DFT results

According to r2SCAN+rVV10, PuCl₂ (P3̄m1, No. 164) has an energy above hull of 110 meV/atom, a cohesive energy of 4.34 eV/atom, a states at Fermi level of 0.30 per eV per atom, an unenhanced Sommerfeld coefficient of 2.10 mJ/(mol K²), a density of 6.63 g/cm³ and a formation energy with spin-orbit coupling of -2.176 eV/atom.

At the r²SCAN level, Pt₄AgAu₄ (I4/mmm, No. 139) shows an energy above hull of 43 meV/atom, a cohesive energy of 4.35 eV/atom, a states at Fermi level of 0.58 per eV per atom, an unenhanced Sommerfeld coefficient of 12.42 mJ/(mol K²), a density of 18.86 g/cm³ and a formation energy with spin-orbit coupling of 0.011 eV/atom.

According to r²SCAN, LaRh4Sn (F-43m) has an energy above hull of 137 meV/atom, a cohesive energy of 5.25 eV/atom, a states at Fermi level of 0.85 per eV per atom, an unenhanced Sommerfeld coefficient of 11.94 mJ/(mol K²), a density of 10.37 g/cm³ and a formation energy with spin-orbit coupling of -0.427 eV/atom.

At the PET-MAD, harmonic, on a structure that the potential relaxed and DFT didn't level, Hf₂Te₅ (P2₁/m, No. 11) shows a ratio of the lowest phonon gap's upper edge to its lower (1 if there is no gap) by a learned potential of 1.19, a zero-point energy by a learned potential of 18.9 meV per atom and a vibrational entropy at 298 K by a learned potential of 322.0 J/(mol K).

According to r²SCAN, Y3Pd3Cu2 (Cmcm) has an energy above hull of 50 meV/atom, a cohesive energy of 4.71 eV/atom, a states at Fermi level of 0.52 per eV per atom, an unenhanced Sommerfeld coefficient of 9.92 mJ/(mol K²) and a density of 7.55 g/cm³.

According to PET-MAD, harmonic, on a structure that the potential relaxed and DFT didn't, BaTaAg (Pmmn, No. 59) has a ratio of the lowest phonon gap's upper edge to its lower (1 if there is no gap) by a learned potential of 1, a zero-point energy by a learned potential of 16.0 meV per atom and a vibrational entropy at 298 K by a learned potential of 146.4 J/(mol K).

At the PET-OMAD-S (machine-learned potential) level, TiNbC2 (P-6m2) shows an entropy at 298.15 K of 60.56 J/(mol K).

At the r²SCAN level, K₃HoSi₂O₇ (P6₃/mcm, No. 193) shows a vibrational entropy (50 K) of 23 J/(mol K), a vibrational entropy (100 K) of 87 J/(mol K), a vibrational entropy (200 K) of 203 J/(mol K), a vibrational entropy (298 K) of 291 J/(mol K), a vibrational entropy (600 K) of 480 J/(mol K) and a vibrational entropy (1000 K) of 636 J/(mol K).

According to r²SCAN, Sr2PdH4 (Pnma) has a vibrational entropy (50 K) of 19.6 J/(mol K), a vibrational entropy (100 K) of 55.3 J/(mol K), a vibrational entropy (200 K) of 110.6 J/(mol K), a vibrational entropy (298 K) of 153.3 J/(mol K), a vibrational entropy (600 K) of 246.4 J/(mol K) and a vibrational entropy (1000 K) of 326.2 J/(mol K).

At the r²SCAN level, Zr₂V₃Ru (R3̄m, No. 166) shows an energy above hull of 0.0 meV/atom, a cohesive energy of 5.57 eV/atom, a states at Fermi level of 0.91 per eV per atom, an unenhanced Sommerfeld coefficient of 12.90 mJ/(mol K²) and a density of 7.32 g/cm³.

At the r²SCAN level, NbRuPtCu (Pmmm, No. 47) shows an energy above hull of 60 meV/atom, a cohesive energy of 5.94 eV/atom, a states at Fermi level of 0.21 per eV per atom, an unenhanced Sommerfeld coefficient of 2.00 mJ/(mol K²), a density of 13.06 g/cm³ and a formation energy with spin-orbit coupling of -0.364 eV/atom.

According to r²SCAN, ScHfZnGa (F-43m) has an energy above hull of 100 meV/atom, a cohesive energy of 4.09 eV/atom, a states at Fermi level of 0.42 per eV per atom, an unenhanced Sommerfeld coefficient of 3.92 mJ/(mol K²), a density of 8.26 g/cm³ and a formation energy with spin-orbit coupling of -0.410 eV/atom.

At the r2SCAN, harmonic, at constant volume level, Cu₂MgSiSe₄ (Pmn2₁, No. 31) shows a harmonic heat capacity at 298 K by r2SCAN of 184.0 J/(mol K).

According to r²SCAN, Ag₄Zn (R3̄m, No. 166) has an energy above hull of 19 meV/atom, a cohesive energy of 2.59 eV/atom, a states at Fermi level of 0.24 per eV per atom, an unenhanced Sommerfeld coefficient of 2.85 mJ/(mol K²) and a density of 9.89 g/cm³.

At the r²SCAN level, triiron tetrasulfide (Fe3S4) (P1̄, No. 2) shows an energy above hull of 126 meV/atom, a cohesive energy of 4.12 eV/atom, a states at Fermi level of 0.33 per eV per atom, an unenhanced Sommerfeld coefficient of 5.39 mJ/(mol K²) and a density of 3.88 g/cm³. Experimentally, Fe3S4 (Fd-3m) has a density of 4.079 g/cm³ (300 K).

According to PET-MAD, harmonic, at constant volume, on a structure that the potential relaxed and DFT didn't, RuSnSi₂As₅ (Pca2₁, No. 29) has a harmonic heat capacity at 298 K by a learned potential of 204.3 J/(mol K).

At the PBEsol+DMFT level, Hf3NbCN3 (Amm2) shows an electronic heat capacity coefficient γ of 6.024 mJ/(mol K²).

At the PBEsol+DMFT level, MgPtPd2 (P4/mmm) shows an electronic heat capacity coefficient γ of 7.284 mJ/(mol K²).

At the PBEsol+DMFT level, SrMoO3 (Imma) (+0.8% biaxial strain in the (001) plane) shows an electronic heat capacity coefficient γ of 6.660 mJ/(mol K²). Experiment gives SrMoO3 (Imma) a Sommerfeld coefficient of 7.9 mJ/(mol K²) (roughly, from the heat capacity, on single crystals).

According to PBEsol+DMFT, WCo₅PtAl (Amm2, No. 38) has an electronic heat capacity coefficient γ of 50.328 mJ/(mol K²).

At the PBEsol+DMFT level, the (110) surface of Ta3Ru (Fm-3m) (4.5 Å film) shows an electronic heat capacity coefficient γ of 8.108 mJ/(mol K²).

According to r²SCAN, CaZnIn (P63/mmc) has an energy above hull of 22 meV/atom, a cohesive energy of 2.43 eV/atom, a states at Fermi level of 0.34 per eV per atom, an unenhanced Sommerfeld coefficient of 2.40 mJ/(mol K²) and a density of 5.12 g/cm³.

At the r2SCAN, quasi-harmonic to first order, at constant pressure, with the electrons' part, if any level, Zr₃AlN (Cmcm, No. 63) shows a heat capacity at constant pressure at 300 K by r2SCAN of 111.5 J/(mol K).

At the r2SCAN+rVV10, harmonic level, Ho2Cu4As5 (I4/mmm) shows a ratio of the lowest phonon gap's upper edge to its lower (1 if there is no gap) by r2SCAN of 1, a zero-point energy by r2SCAN of 26.0 meV per atom and a vibrational entropy at 298 K by r2SCAN of 410 J/(mol K).